V3Se2Te4 (P-6m2, #187) by rVV10 => net magnetic moment μ 0.33 Bohr magnetons per atom
LiMgPdSn-type FeCoRuSi by r2SCAN => net magnetic moment μ 1.25 Bohr magnetons per atom; vs experiment: saturation moment per atom = 1.2 μB (5 K, isothermal magnetisation)
IrNi3 intermetallic (P4/mmm, #123) by rev-vdW-DF2+SOC => net magnetic moment μ 0.31 Bohr magnetons per atom
Ag16CdBe7Si8Te32 (I-4, #82) by HSEsol => net magnetic moment μ 0.00 Bohr magnetons per atom
YPdPb (P-62m) by BEEF-vdW => net magnetic moment μ 0.00 Bohr magnetons per atom
Co3Al intermetallic (Fm-3m, #225) by r2SCAN => net magnetic moment μ 1.22 Bohr magnetons per atom
Ga2V4S7 (gallium vanadium sulfide) (C2/m, #12) by r2SCAN => net magnetic moment μ 0.00 Bohr magnetons per atom
Ti3O (P312) by r2SCAN => net magnetic moment μ 0.00 Bohr magnetons per atom
Be2IrZnO6 (beryllium iridium zinc oxide) (R-3, #148) by r2SCAN => net magnetic moment μ 0.30 Bohr magnetons per atom
NbVF6 (niobium vanadium fluoride) (I4/mmm, #139), -1% biaxial strain in the (110) plane by PBEsol => net magnetic moment μ 0.00 Bohr magnetons per atom
Pt5Cu3Zn (P-3m1) by r2SCAN => net magnetic moment μ 0.00 Bohr magnetons per atom
BeTiN2 (beryllium titanium nitride) (P3m1, #156) by r2SCAN => net magnetic moment μ 0.00 Bohr magnetons per atom